Simulation summary

r2SCAN+rVV10 with HSE06 band edges gives monolayer MoSi2N4 on Pt3Sn(111) (remark: this method failed a lab check: a barrier's change between two contacts, against spectra) a φBn of 0.698 eV and a φBp of 1.679 eV. WC predicts that a Co4Pt5Zn(110) slab [P4/mmm] (7.6 Å film) has an electronic DOS in a window of about ±0.2 eV centered on the Fermi energy of 1.353 states/eV per atom, a spin polarization near EF of -66.38 % and a maximum site-projected spin moment of 2.062 Bohr magnetons. hybrid DFT (HSE06) gives TlCaTiBr6 [C2/c] a largest magnitude of the magnetisation integrated over one Ti-centred atomic sphere of 0.87 Bohr magnetons. DFT (r2SCAN) gives Co7Pt [Fm-3m] an elastic tensor component C11 of 283 GPa, an elastic tensor component C12 of 172 GPa and an elastic tensor component C44 of 148 GPa. DFT (r2SCAN) predicts that Zr4C2P [Cmcm] has a density of states at the Fermi energy of 0.30 per eV per atom. DFT (r2SCAN) predicts that Y2Ir4GaGe3 [P-4m2] has an ωp of 3.90 eV, an RMS Fermi velocity of 4.31 ×10⁵ m/s, a ρ0λ product of 15.4 ×10⁻¹⁶ Ω m², an ωp,min of 2.87 eV, a plasma frequency along the direction where it is highest of 4.33 eV and a product of bulk resistivity and mean free path (ρ0λ) along the optimal axis of 13.2 ×10⁻¹⁶ Ω m². r2SCAN+rVV10 gives Sr6Bi2PI3 [C2/m] a ⟨V_Bader⟩(Sr) of 21.8 Å3, a ⟨V_Bader⟩(Bi) of 58.8 Å3, a ⟨V_Bader⟩(P) of 45.2 Å3 and a ⟨V_Bader⟩(I) of 55.3 Å3. r2SCAN+rVV10 predicts that Cs2PoI4 [I4/mmm] has a mean atomic volume of 51.1 Å^3/atom. r2SCAN+SOC gives AlInSbBi [Pmm2] a formation energy from the elements of -0.12 eV atom⁻¹. r2SCAN+rVV10 shifted to the HSE06 gap gives C10H8CdCl4N2 [P21/c] a refractive index n at 26° from [100] (λ = 589 nm) of 1.62, a refractive index along the b axis at 589 nm of 1.92 and a 589 nm refractive index for polarization 26° off the c-axis of 1.97. DFT (r2SCAN) gives Ti3W [Pm-3n] an electronic DOS in a window of about ±0.2 eV centered on the Fermi energy of 2.020 states/eV per atom. r2SCAN+rVV10 gives Y5GaTe5 [C2/m] a ⟨V_Bader⟩(Y) of 16.8 Å3, a ⟨V_Bader⟩(Ga) of 37.5 Å3 and a ⟨V_Bader⟩(Te) of 43.7 Å3. hybrid DFT (HSE06) predicts that interstitial F diffusion in titanium dioxide [P42/mnm] (rutile, charge state +1) (remark: At the highest saddle the closed shell isn't the lowest electronic state) has a migration barrier along [1 -1 0] of 2.92 eV. DFT (r2SCAN) predicts that berlinite-type gallium phosphate has a mean atomic volume of 12.8 Å^3/atom. When it is measured, the volume is 12.60 Å³/atom (173 K, diffraction). DFT (r2SCAN) gives 4H-ZnS [P63mc] a direction-averaged coefficient of linear thermal expansion (CLTE) at 300 K of 7.2 ppm/°C, a mean αL (300–1000 K) of 8.1 ppm/°C, a fully quasi-harmonic thermal expansion coefficient at 300 K of 7.5 ppm/°C, a Grüneisen parameter γ at 300 K of 0.88, a thermal pressure slope αV·KT at 300 K of 1.7 MPa/K and a ZPE-induced relative change in equilibrium volume of 0.53 % of volume. In experiments on ZnS (phase not stated), the linear thermal expansion coefficient is 7 10⁻⁶/K (300 K, standard grade) and the Grüneisen parameter is 0.76 (298 K). DFT (r2SCAN) predicts that yttrium pentaphosphide [P21/m] (at 300 K) has a phonon frequency below which 50% of the heat is carried for a grain size of 100 nm of 89 cm-1 and a phonon frequency below which 90% of the heat is carried for a grain size of 100 nm of 172 cm-1.